DFT results

[r2SCAN+U] O6Ta2Ti (C2/m): hull distance = 35 meV atom⁻¹, mass per unit volume = 8.10 g/cm³, ΔE_f with SOC = -3.117 eV per atom
[r2SCAN+D3(BJ)] La2GeI2 (R-3m), sheet, 2 layers: cleavage energy = 0.21 J m-2
[r2SCAN+rVV10] film of cubic BeTe(110) on orthorhombic La2TiO5(001): ideal work of separation (W_sep) = 1.62 J m-2, shortest interatomic distance across the interface = 1.50 angstrom, interfacial dipole energy = 2.50 eV
[r2SCAN] Fe2NiTa (P4/mmm): EFG tensor eigenvalue V_zz for Ni = -1.60 ×10²¹ V/m², nickel electric field gradient (EFG) asymmetry parameter = 0.00, absolute value of the nuclear quadrupole coupling constant of nickel = 6.25 MHz, highest pure quadrupole resonance frequency of nickel = 3.12 MHz
[r2SCAN] Li2O15P2U3 (I4_1/amd), (001) slab, UO2-terminated, with 2 O beneath: E_SS − E_V (filled surface states) = 0.23 eV, isotropic surface stress f (tensile positive) = 1.4 N/m
[r2SCAN+rVV10 with HSE06 band edges] tungsten sulfide selenide (P-3m1), missing selenium atom (VSe): no. of unpaired electrons for defect charge 0 = 0.00, no. of unpaired electrons for defect charge -1 = 1
[r2SCAN] AgZn2GaS4 (I-42m): mean phonon frequency ⟨ω⟩ for Ag atoms = 77 1/cm, mean phonon frequency ⟨ω⟩ for Zn atoms = 142 1/cm, mean phonon frequency ⟨ω⟩ for Ga atoms = 185 1/cm, mean phonon frequency ⟨ω⟩ for S atoms = 272 1/cm
[r2SCAN+rVV10] C12H14Cl2N4Pd2 (P2_1/c): electron DOS mass m_de = 9.3 m_0, effective DOS N_c (T = 300 K) = 7.1e+20 cm⁻³, splitting between the lowest and second-lowest conduction bands = 0.00 eV, hole mass = 6.1 m_0, hole DOS effective mass = 7.4 m_0, effective DOS N_v (T = 300 K) = 5.1e+20 cm⁻³
[r2SCAN+rVV10] CuNa3Se4Sn (P2_1/c): atomic volume = 24.7 Å^3/atom; vs experimental value: volume = 25.19 Å³/atom (293 K, diffraction)
[r2SCAN] Ge2SnSr5 (I4/mcm) (remark: metallic, and in good metals electrons carry most of the heat): bulk/shear modulus ratio = 1.33, speed of longitudinal sound waves = 3.93 km s⁻¹, shear wave velocity = 2.41 km s⁻¹, average speed of sound = 2.66 km s⁻¹, Debye characteristic temperature = 243 K, glass limit of κ_lat = 0.46 W/m·K
[r2SCAN with HSE06 band edges] NiSi2 on CdSe(0001) (remark: this method failed a lab check: a barrier's change between two contacts on one III–V crystal; this method failed a lab check: a barrier's change between two nitrides or other such compounds on Si or Ge): φ_Bn = 0.02 eV, φ_Bp = 1.40 eV
[r2SCAN] LaMoO6Sc (P312): absolute value of the nuclear quadrupole coupling constant of scandium = 5.77 MHz, highest pure quadrupole resonance frequency of scandium = 1.24 MHz, EFG tensor eigenvalue V_zz for Mo = 0.52 ×10²¹ V/m², molybdenum electric field gradient (EFG) asymmetry parameter = 0.00, absolute value of the nuclear quadrupole coupling constant of molybdenum = 0.275 MHz, highest pure quadrupole resonance frequency of molybdenum = 0.082 MHz
[PBE0] alpha-quartz silicon dioxide (P3_221), tin-on-silicon substitution (SnSi): transition level ε(0/−) measured from the VBM = 6.62 eV
[r2SCAN] GePtYb (Pnma): G = 45.5 GPa, Young's modulus of elasticity = 121 GPa, Poisson ratio = 0.32, mass per unit volume = 12.8 g/cm³, hydrostatic bulk modulus = 111 GPa, universal anisotropy index (5G_V/G_R + K_V/K_R − 6) = 0.29
[r2SCAN+rVV10] C6H4Cl3NO2S (P2_1/c): EFG tensor eigenvalue V_zz for N = -13.3 ×10²¹ V/m², nitrogen electric field gradient (EFG) asymmetry parameter = 0.34, absolute value of the nuclear quadrupole coupling constant of nitrogen = 6.56 MHz, highest pure quadrupole resonance frequency of nitrogen = 5.47 MHz, EFG tensor eigenvalue V_zz for S = 5.97 ×10²¹ V/m², sulfur electric field gradient (EFG) asymmetry parameter = 0.17
[r2SCAN+rVV10 with HSE06 band edges] cadmium(II) telluride, erbium-on-cadmium substitution (ErCd), under the most favorable growth conditions for the defect (remark: further charges may be stable): formation energy in the +1 charge state with the Fermi level at the valence band maximum = 0.01 eV, formation energy in the 0 charge state with the Fermi level at the valence band maximum = 1.57 eV
[r2SCAN] trigonal C5V6: B_0 = 250 GPa
[r2SCAN] amorphous Si3N4, Nb on Si's site, mean over sites (remark: the same calculation in HSE06 failed its lab check in oxides; a learned potential made the glass): transition level ε(+/0) measured from the VBM = 1.40 eV, transition level ε(0/−) measured from the VBM = 1.99 eV, transition level ε(+/−) measured from the VBM = 1.69 eV
[r2SCAN+U] GdO8P2V (C2), for T = 600 K: lattice thermal conductivity κ_L = 2.0 W/m·K, lattice thermal conductivity κ_l in the absence of isotopic disorder = 2.0 W/m·K, lattice thermal conductivity of a polycrystal with 100 nm grains = 1.7 W/m·K, lattice component of thermal diffusivity = 0.65 mm²/s, C_V per unit volume = 3.01 MJ/(m³ K), anharmonic phonon linewidth as a percentage of phonon frequency (weighted by heat capacity) = 4.4
[r2SCAN] CuS/AlGaN2(0001) Schottky junction: interfacial energy σ = 0.93 J m-2
[r2SCAN+rVV10] C7H6FNO4 (C2/c): effective mass of holes in the b direction = 9.0 m_0, effective mass of holes at 4° to the bc-plane normal = 13 m_0, effective hole mass along a direction tilted 4° from the c axis = 28 m_0
[r2SCAN+rVV10] Br6MgRbY (P-31c): electron DOS mass m_de = 3.1 m_0, effective DOS N_c (T = 300 K) = 1.3e+20 cm⁻³, splitting between the lowest and second-lowest conduction bands = 0.00 eV, hole mass = 5.0 m_0, hole DOS effective mass = 9.2 m_0, effective DOS N_v (T = 300 K) = 7e+20 cm⁻³
[HSE06] C15H12Br2N2O3 (Cc), missing bromine atom (VBr): transition level ε(0/−) measured from the VBM = 2.80 eV, transition level ε(0/−) measured down from the CBM = 0.39 eV
[r2SCAN + spin-orbit coupling] AuGeTm (P6_3mc) (remark: The undoped crystal's own electrons and holes change the coefficient by 10 μV/K or more up to 10²⁰ per cm³ at 300 K, up to 10²⁰ at 600 K and up to 10²⁰ at 900 K, and the second set's often at heavier doping and lower temperature too. Those values, of which some even have their sign reversed, hang on the overlap, and on giving electrons and holes the same relaxation time. r2SCAN can close a real gap): intrinsic a-axis conductivity normalised by the relaxation time τ at room temperature = 34 ×10¹⁸ per Ω m s, intrinsic a-axis conductivity normalised by the relaxation time τ at 600 K = 39 ×10¹⁸ per Ω m s, intrinsic a-axis conductivity normalised by the relaxation time τ at 900 K = 45 ×10¹⁸ per Ω m s, intrinsic electrical conductivity in the c direction divided by the relaxation time at room temperature = 13 ×10¹⁸ per Ω m s, intrinsic electrical conductivity in the c direction divided by the relaxation time at 600 K = 16 ×10¹⁸ per Ω m s, intrinsic electrical conductivity in the c direction divided by the relaxation time at 900 K = 21 ×10¹⁸ per Ω m s